DFT results

PBEsol+SOC run on LaAuSb₂ in P4/nmm finished: electron phonon coupling lambda = 0.48, three lowest branches share of lambda = 19 %, superconducting temperature = 0.55 K, superconducting temperature anisotropic = 0.78 K, superconducting temperature by McMillan's formula = 0.66 K, superconducting temperature by Allen and Dynes formula = 0.67 K [experiment: superconducting temperature 0.64 K (in the charge-density-wave state, by resistivity, specific heat and susceptibility)]
DFT (PBEsol) run on ScFe4Ga4Al4 in I4/mmm finished: electron phonon coupling lambda (carriers by spin, minority) = 0.41, transport electron phonon coupling (carriers by spin, minority) = 0.42
PBEsol+SOC run on Sr2Pt2Cu in Immm finished: electron phonon coupling lambda = 0.22, three lowest branches share of lambda = 41 %, superconducting temperature = 0.00 K, superconducting temperature anisotropic = 0.00 K, Sommerfeld coefficient with phonon enhancement = 5.3 mJ/(K² mol of formula units), states of both spins at Fermi level = 0.37 per eV per atom
r2SCAN meta-GGA run on MgPd₅Zn₂ in I4/mmm finished: electron phonon coupling lambda = 0.10, three lowest branches share of lambda = 35 %, superconducting temperature = 0.00 K, superconducting temperature anisotropic = 0.00 K, Sommerfeld coefficient with phonon enhancement = 3.6 mJ/(K² mol of formula units), states of both spins at Fermi level = 0.17 per eV per atom
r2SCAN meta-GGA run on Ir₂HfAl in I4/mmm finished: electron phonon coupling lambda = 0.24, three lowest branches share of lambda = 69 %, superconducting temperature = 0.00 K, superconducting temperature anisotropic = 0.00 K, Sommerfeld coefficient with phonon enhancement = 2.1 mJ/(K² mol of formula units), states of both spins at Fermi level = 0.18 per eV per atom
r2SCAN meta-GGA run on B2 PdCu in Pm-3m finished: electron phonon coupling lambda = 0.10, three lowest branches share of lambda = 72 %, superconducting temperature = 0.00 K, superconducting temperature anisotropic = 0.00 K, Sommerfeld coefficient with phonon enhancement = 3.4 mJ/(K² mol of formula units), states of both spins at Fermi level = 0.65 per eV per atom
r2SCAN meta-GGA run on cubic Ti₂C finished: electron phonon coupling lambda = 0.18, three lowest branches share of lambda = 18 %, superconducting temperature = 0.00 K, superconducting temperature anisotropic = 0.00 K, Sommerfeld coefficient with phonon enhancement = 3.2 mJ/(K² mol of formula units), states of both spins at Fermi level = 0.39 per eV per atom
r2SCAN meta-GGA run on La₈GeAs₃Se₄ in R-3m finished: electron phonon coupling lambda = 0.23, three lowest branches share of lambda = 3 %, superconducting temperature = 0.00 K, superconducting temperature anisotropic = 0.00 K, Sommerfeld coefficient with phonon enhancement = 16 mJ/(K² mol of formula units), states of both spins at Fermi level = 0.34 per eV per atom
r2SCAN meta-GGA run on cubic perovskite BaNbO₃ in Pm-3m finished: electron phonon coupling lambda = 0.20, three lowest branches share of lambda = 15 %, superconducting temperature = 0.00 K, superconducting temperature anisotropic = 0.00 K, Sommerfeld coefficient with phonon enhancement = 3.5 mJ/(K² mol of formula units), states of both spins at Fermi level = 0.25 per eV per atom
PBEsol+SOC run on Y₃HfN₄ in Cmmm finished: electron phonon coupling lambda = 0.32, three lowest branches share of lambda = 12 %, superconducting temperature = 0.00 K, superconducting temperature anisotropic = 0.16 K, Sommerfeld coefficient with phonon enhancement = 3.7 mJ/(K² mol of formula units), states of both spins at Fermi level = 0.15 per eV per atom
r2SCAN meta-GGA run on Ca₃PtAl₃Ge₂ in P-62m finished: electron phonon coupling lambda = 0.28, three lowest branches share of lambda = 14 %, superconducting temperature = 0.00 K, superconducting temperature anisotropic = 0.00 K, Sommerfeld coefficient with phonon enhancement = 7.9 mJ/(K² mol of formula units), states of both spins at Fermi level = 0.29 per eV per atom
PBEsol+SOC run on Hf₃Ge₂ in P4/mbm finished: electron phonon coupling lambda = 0.39, three lowest branches share of lambda = 25 %, superconducting temperature = 0.23 K, superconducting temperature anisotropic = 0.33 K, superconducting temperature by McMillan's formula = 0.26 K, superconducting temperature by Allen and Dynes formula = 0.27 K